Calculated properties

formula & space group & case & observed & method & mean atomic volume [Å³ per atom] \\
\hline
CuMgNiZn & F-43m, cubic & at 7.5 GPa & - & HSE & 13 \\
BaCu(AsO4)F & P212121 & - & - & r2SCAN+U & 14 \\
Bi$_{2}$O$_{6}$Sr & P-31m, trigonal & at 9 GPa & Bi2O6Sr (P-31m) at ambient pressure: volume = 15.77 Å³/atom (diffraction) & r²SCAN & 15 \\
orthorhombic GeNi & - & -2% uniaxial strain along [001] & unstrained GeNi (Pnma): volume = 13.40 Å³/atom (diffraction) & PET-OMAD-S (machine-learned potential) & 13 \\
MgPt5 & Cmmm & - & - & r²SCAN & 15 \\
Ti2AlC MAX phase & P63/mmc & - & - & r2SCAN+SOC & 14 \\
Cs3NaSe & Pm-3m & - & - & SOGGA & 67 \\
MgTiIrZn & F-43m & - & - & optB88-vdW & 15 \\
Ni5RhPt6 & Immm & - & - & r²SCAN & 13 \\
HgMg$_{2}$S$_{4}$Zn & I-42m, tetragonal & - & - & r2SCAN+rVV10 & 22 \\
CsLa$_{2}$O$_{4}$Rb & P-6m2, hexagonal & - & - & SevenNet-0 (machine-learned potential) & 21 \\
C49-Si$_{2}$Ti & - & - & Si2Ti (Fddd): volume = 14.14 Å³/atom (diffraction) & GGA-PBEsol & 14 \\
Sr2PtAu2 & C2/m & - & - & r²SCAN & 27 \\
MgHfAg4 & Cmmm & - & - & PET-OMAD-S (machine-learned potential) & 18 \\
Fe$_{2}$RaSe$_{4}$ & I4/m, tetragonal & - & - & r2SCAN+rVV10 & 26 \\
Gd5As2O10Br & C2/m & - & - & r²SCAN & 15 \\
B$_{3}$Cr$_{5}$ & I4/mcm, tetragonal & - & volume = 9.91 Å³/atom (diffraction) & B3LYP & 10 \\
K4La3BiS8 & R-3m & - & - & r2SCAN+rVV10 & 28 \\
tetragonal MgMoO$_{6}$Sr$_{2}$ & - & - & MgMoO6Sr2 (P-1): volume = 12.27 Å³/atom (diffraction) & r2SCAN+U & 12 \\
GeO$_{4}$Zr & Cmmm, orthorhombic & - & GeO4Zr (I41/a): volume = 10.41 Å³/atom (diffraction) & HSE & 11 \\
KO$_{4}$Rb$_{2}$Tc & I-4, tetragonal & at 10 GPa & - & optB88-vdW & 16 \\
FeK$_{2}$O$_{12}$Pu$_{3}$ & C2/m, monoclinic & - & - & r2SCAN+U & 16 \\
AuPSr & P6$_{3}$/mmc, hexagonal & - & - & r²SCAN & 23 \\
Al$_{3}$CuRu$_{4}$ & P4/mmm, tetragonal & - & - & GGA-PBEsol & 13 \\